## CeScSb (I4/mmm)
DFT-r2SCAN results
V/N: 28 Å³ per atom

## KBiCdO$_{4}$ (P2$_{1}$/m)
r2SCAN+rVV10 results
V/N: 17 Å³ per atom

## RbEuO$_{2}$ (R$\bar{3}$m)
DFT-PBE results
V/N: 18 Å³ per atom
expt.: volume = 17.98 Å³/atom (diffraction)

## CuSn$_{2}$SbF$_{8}$ (P4mm)
rev-vdW-DF2 results
V/N: 15 Å³ per atom

## ZnSiN2 (R3m), +1.5% biaxial strain in the (0001) plane
SevenNet-l3i5+D3(BJ) (machine-learned potential) results
V/N: 11 Å³ per atom

## Ti$_{4}$CN$_{3}$ (Pm$\bar{3}$m)
DFT-PBEsol results
V/N: 9 Å³ per atom

## LaIn$_{3}$ (Pm$\bar{3}$m)
DFT-r2SCAN results
V/N: 27 Å³ per atom

## Ag6Mo2O7ClF3 (P3m1)
DFT-r2SCAN results
V/N: 15 Å³ per atom
expt.: volume = 14.97 Å³/atom (diffraction)

## B1 HfN
SevenNet-0 (machine-learned potential) results
V/N: 12 Å³ per atom
expt.: volume = 11.53 Å³/atom (diffraction)

## BN (Fmm2), ε$_{biax}$ = +3% in the (010) plane
DFT (LDA) results
V/N: 9 Å³ per atom
expt.: unstrained BN (F-43m): volume = 5.91 Å³/atom (diffraction)

## Yb$_{2}$Sn (P6$_{3}$/mmc)
DFT-r2SCAN results
V/N: 28 Å³ per atom
expt.: volume = 29.41 Å³/atom (diffraction)

## alpha2-Ti$_{3}$Al
PET-OMAD-S (machine-learned potential) results
V/N: 16 Å³ per atom
expt.: volume = 16.72 Å³/atom (300 K, diffraction)

## Al$_{2}$PSb (P$\bar{4}$m2)
PET-OMAD-S (machine-learned potential) results
V/N: 24 Å³ per atom

## BaMg$_{2}$Sb$_{2}$ (P$\bar{3}$m1)
r2SCAN+rVV10 results
V/N: 32 Å³ per atom
expt.: volume = 31.92 Å³/atom (diffraction)

## Ba$_{2}$YbPt$_{2}$ (Immm)
DFT-r2SCAN results
V/N: 30 Å³ per atom

## NbMo (Pm$\bar{3}$m), (1,1) superlattice
DFT-PBE results
V/N: 17 Å³ per atom